Simulation summary

Within PBEsol, lithium indium oxide (I4_1/amd) is found to have a minimum optical phonon frequency ω_min at the Γ point (imaginary modes negative) of 125.7 cm^-1.
normal spinel Mg2SnO4 (Fd-3m) was studied in PBEsol (remark: doubtful), where its hole effective mass (harmonic mean over directions) equals 0.727 m_0.
Within r²SCAN, Al2PAs (P-4m2) (-1% biaxial strain in the (001) plane) is found to have a CBM effective mass of 0.30 m_0.
Within PBE, InAlP2 (P3m1) ((0001) biaxial strain, ε = -3%) is found to have an atomic volume of 22 Å³ per atom.
Within HSE06, CsNa2CuO2 (Pnnm) is found to have a computed band-gap energy of 3.3 eV.
scheelite-type LiTbMo2O8 (I-4) was studied in r²SCAN (remark: without LO-TO splitting), where its highest optical phonon frequency at Γ equals 897 cm^-1.
Within r²SCAN, Nb4C3 (Pm-3m) is found to have a D_calc of 7.69 g cm⁻³, an energy above the convex hull of competing phases of 178 meV/atom, an atomization energy per atom of 7.44 eV atom⁻¹ and a Fermi-level density of states of 0.60 per eV per atom.
Within HSE06, phosphorus oxynitride (Pna2_1) is found to have a computed minimum direct energy gap of 6.79 eV, a D_calc of 2.66 g cm⁻³ and an energy above the convex hull of competing phases of 14 meV/atom.
Experiment gives YNi3 (R-3m) an ordered moment of 0.073 μB (for Ni, neutron diffraction) and a saturation moment per atom of 0.04 μB. Within r²SCAN, YNi3 (R-3m) is found to have a maximum local moment m_max of 0.38 μ_B, a magnetisation μ0M of 0.14 T, an abs(P(EF)) of 36 % and a lowest energy among non-FM spin configurations, referenced to FM of 4 meV per magnetic atom.
Experimentally, MgSe (Fm-3m) has a bulk modulus of 62.8 GPa (powder, energy-dispersive X-ray diffraction under pressure). Within PBEsol, B1 magnesium selenide is found to have a B0 of 66 GPa.
Within r2SCAN, harmonic, Cs2RbHgF5 (Pmm2) is found to have a minimum optical phonon frequency at q = 0 (r2SCAN, imaginary given as negative) of 38 cm^-1, a r2SCAN frequency of the highest-lying Γ phonon before the LO-TO correction of 376 cm^-1, a DFT (r2SCAN) frequency of the lowest-lying period-doubling lattice mode (imaginary taken as negative) of -16 cm^-1, a r2SCAN most negative phonon frequency (0 if no imaginary modes) of -16 cm^-1 and a highest r2SCAN phonon frequency of 443 cm^-1.
Within r²SCAN, HfSiC2 (R3m) (in the TiSiC2 lattice) is found to have a hole effective mass (harmonic mean over directions) of 1.063 m_0.
Within HSE06, Rb4CdP2 (R-3m) is found to have a computed minimum direct energy gap of 1.51 eV.
Measurements on ZnSiO3 (R-3) find a density of 5.253 g/cm³ (ilmenite, X-ray density, powder X-ray diffraction) and a = 4.746, c = 13.757 Å (ilmenite). zinc metasilicate ilmenite was studied in PBEsol, where its D_calc equals 5.200 g cm⁻³, its mean NN distance equals 1.819 Å, its unit-cell edge length a equals 4.765 Å, its cell parameter along the c axis equals 13.78 Å and its average of the 6 shortest interatomic distances from the Zn site equals 2.140 Å.
In experiments on Ba2ScSbO6 (Fm-3m), the band gap is 4.2 eV (powder, diffuse reflectance). Within DD-r2SCANH with spin-orbit coupling, double perovskite Ba2ScSbO6 is found to have a computed band-gap energy of 6.4 eV.
Within r2SCAN+U, cobalt metaborate (I-4) is found to have a maximum local moment m_max of 2.55 μ_B, a magnetisation μ0M of 0.00 T and a lowest energy among non-FM spin configurations, referenced to FM of -3 meV per magnetic atom.